Experimental results

[measured] RbCuC2 (P4/mmm, 4 atoms per cell, 10 K, time-of-flight neutron powder diffraction): volume of the conventional unit cell = 96.87 Å³
[measured] Th6Cd7 (Pbam, 26 atoms per cell, diffraction): volume of the conventional unit cell = 702 Å³
[measured] ErH3O3 (P63/m, Z = 2, diffraction): volume of the conventional unit cell = 119 Å³
[measured] (NH4)6Sb4F12(SO4)3 (trigonal, P3, Z = 3, single crystal, 153 K, X-ray diffraction): volume of the conventional unit cell = 1879 Å³